Computed values

Formula & Symmetry & Case & Functional & Result & measured \\
\hline
CoPt3 & Pm-3m & +1.5% biaxial strain in the (001) plane & HSE & net magnetic moment 0.83 μB/atom & unstrained Co0.25Pt0.75 (Pm-3m): saturation moment per atom = 0.7 μB \\
Rb7O2Cl3 & I4/mmm & - & r²SCAN+rVV10 & electrons per atom (filled shells, Rb 4p) 6.0; band centre from the valence band top (filled shells, Rb 4p) -11.87 eV; electrons per atom (filled shells, O 2p) 5.4; band centre from the valence band top (filled shells, O 2p) -0.64 eV; electrons per atom (filled shells, Cl 3p) 5.8; band centre from the valence band top (filled shells, Cl 3p) -4.46 eV & - \\